First-principles data

| crystal | symmetry | system | functional | remark | result | observed |
|---|---|---|---|---|---|---|
| TiCo3Zn2 | Cmmm | - | r2SCAN | - | crystal binding energy relative to isolated atoms 3.79 eV per atom; electronic density of states at the Fermi level N(EF) 0.29 per eV per atom; Sommerfeld parameter γ from the bare DOS at EF 4.14 mJ/(mol K²); D_calc 8.09 g/cc | - |
| SrLa2Mg | P4mm | - | r2SCAN | - | formation energy relative to the convex hull 72 meV/atom; crystal binding energy relative to isolated atoms 2.84 eV per atom; electronic density of states at the Fermi level N(EF) 1.04 per eV per atom; Sommerfeld parameter γ from the bare DOS at EF 9.84 mJ/(mol K²); D_calc 4.22 g/cc | - |
| Rh | Fm-3m | - | PBEsol+DMFT | - | Sommerfeld coefficient γ 3.691 mJ/(mol K²) | Sommerfeld coefficient = 4.9 mJ/(mol K²) (fcc) |
| TiPTe | Immm | - | r2SCAN | - | formation energy relative to the convex hull 68 meV/atom; crystal binding energy relative to isolated atoms 4.26 eV per atom; electronic density of states at the Fermi level N(EF) 0.10 per eV per atom; Sommerfeld parameter γ from the bare DOS at EF 0.69 mJ/(mol K²); D_calc 5.65 g/cc; spin-orbit-corrected formation energy per atom -0.806 eV per atom | - |
| Pd2SnO6 | C2/m | - | r²SCAN+rVV10 | - | vibrational entropy at 50 K 10.8 J/(mol K); vibrational entropy at 100 K 34.2 J/(mol K); vibrational entropy at 200 K 89.1 J/(mol K); vibrational entropy at 298 K 144.0 J/(mol K); vibrational entropy at 600 K 274.5 J/(mol K); vibrational entropy at 1000 K 382.5 J/(mol K) | - |
| MgGaAlGe | R3m | - | r2SCAN | - | formation energy relative to the convex hull 113 meV/atom; crystal binding energy relative to isolated atoms 3.03 eV per atom; electronic density of states at the Fermi level N(EF) 0.19 per eV per atom; Sommerfeld parameter γ from the bare DOS at EF 1.76 mJ/(mol K²); D_calc 3.92 g/cc | - |
| bismuthyl fluoride (BiOF) | P4/nmm | - | a learned potential, quasi-harmonic to first order, at constant pressure, without any electrons' part, on a structure that the potential relaxed and DFT didn't | - | Cp at 300 K (MLIP) 72.0 J/(mol K) | - |
| monoclinic aluminum orthoniobate (AlNbO4) | - | - | r²SCAN, quasi-harmonic to first order, at constant pressure, with the electrons' part, if any | - | r2SCAN-calculated heat capacity Cp at 300 K 105.6 J/(mol K) | heat capacity = 98.88 J/(mol K) (polycrystal, 273 K, DSC) |
| CaCo2Sn2 | I4/mmm | (100) surface, 4.2 Å film | PBEsol+DMFT | - | Sommerfeld coefficient γ 59.70 mJ/(mol K²) | - |
| TiIrGeSi | Cmmm | - | PBEsol+DMFT | - | Sommerfeld coefficient γ 7.416 mJ/(mol K²) | - |
| MgLaNi2Sb2 | P-3m1 | - | PBEsol+DMFT | - | Sommerfeld coefficient γ 8.112 mJ/(mol K²) | - |
| NaAgF5 | C2/c | - | r2SCAN | - | formation energy relative to the convex hull 19 meV/atom; crystal binding energy relative to isolated atoms 2.80 eV per atom; electronic density of states at the Fermi level N(EF) 0.05 per eV per atom; Sommerfeld parameter γ from the bare DOS at EF 0.84 mJ/(mol K²); D_calc 3.48 g/cc | - |
| Th2Ru6C5 | P4/mbm | - | r2SCAN | - | formation energy relative to the convex hull 0.0 meV/atom; crystal binding energy relative to isolated atoms 7.01 eV per atom; electronic density of states at the Fermi level N(EF) 0.51 per eV per atom; Sommerfeld parameter γ from the bare DOS at EF 15.6 mJ/(mol K²); D_calc 10.84 g/cc; spin-orbit-corrected formation energy per atom -0.259 eV per atom | - |
| CaRh2B2 | Fddd | - | PBEsol+DMFT | - | Sommerfeld coefficient γ 2.190 mJ/(mol K²) | - |
| BaIr2Zn2B | P4/mmm | - | r2SCAN | - | formation energy relative to the convex hull 3 meV/atom; crystal binding energy relative to isolated atoms 4.69 eV per atom; electronic density of states at the Fermi level N(EF) 0.33 per eV per atom; Sommerfeld parameter γ from the bare DOS at EF 4.62 mJ/(mol K²); D_calc 10.41 g/cc; spin-orbit-corrected formation energy per atom -0.442 eV per atom | - |
| Zr2CoRu | P4/mmm | - | r2SCAN | - | formation energy relative to the convex hull 11 meV/atom; crystal binding energy relative to isolated atoms 6.11 eV per atom; electronic density of states at the Fermi level N(EF) 0.46 per eV per atom; Sommerfeld parameter γ from the bare DOS at EF 4.36 mJ/(mol K²); D_calc 8.39 g/cc | - |
| Ca8NiPd2 | Cm | - | r2SCAN | - | formation energy relative to the convex hull 99 meV/atom; crystal binding energy relative to isolated atoms 2.92 eV per atom; electronic density of states at the Fermi level N(EF) 0.48 per eV per atom; Sommerfeld parameter γ from the bare DOS at EF 12.4 mJ/(mol K²); D_calc 2.91 g/cc | - |
| AgZnAl | P3m1 | - | r2SCAN | - | formation energy relative to the convex hull 36 meV/atom; crystal binding energy relative to isolated atoms 2.65 eV per atom; electronic density of states at the Fermi level N(EF) 0.29 per eV per atom; Sommerfeld parameter γ from the bare DOS at EF 2.07 mJ/(mol K²); D_calc 7.00 g/cc | - |
| glassy Zr0.7Pb0.3Ox | - | - | r²SCAN+rVV10 | a learned potential made the glass | vibrational entropy at 300 K 2.75 k_B per atom; zero-point energy (ZPE) 60.4 meV/atom | - |
| YZn5 | P6/mmm | - | r²SCAN, harmonic, at constant volume | - | r2SCAN harmonic phonon heat capacity at 298 K 143.4 J/(mol K) | - |
| Zr5Ni2Pt | I4/mcm | - | r2SCAN | - | formation energy relative to the convex hull 44 meV/atom; crystal binding energy relative to isolated atoms 5.93 eV per atom; electronic density of states at the Fermi level N(EF) 1.09 per eV per atom; Sommerfeld parameter γ from the bare DOS at EF 20.64 mJ/(mol K²); D_calc 8.51 g/cc; spin-orbit-corrected formation energy per atom -0.504 eV per atom | - |
| MgZn3Se4 | P-43m | - | r2SCAN | - | vibrational entropy at 50 K 36.0 J/(mol K); vibrational entropy at 100 K 102.4 J/(mol K); vibrational entropy at 200 K 209.6 J/(mol K); vibrational entropy at 298 K 281.6 J/(mol K); vibrational entropy at 600 K 416.8 J/(mol K); vibrational entropy at 1000 K 517.6 J/(mol K) | - |
| Nb14MoRh | P4/mmm | - | r2SCAN | - | formation energy relative to the convex hull 3 meV/atom; crystal binding energy relative to isolated atoms 6.42 eV per atom; electronic density of states at the Fermi level N(EF) 0.97 per eV per atom; Sommerfeld parameter γ from the bare DOS at EF 36.5 mJ/(mol K²); D_calc 8.90 g/cc | - |
| KNb3O8 | P21/c | - | r²SCAN, quasi-harmonic to first order, at constant pressure, with the electrons' part, if any | - | r2SCAN-calculated heat capacity Cp at 300 K 229 J/(mol K) | - |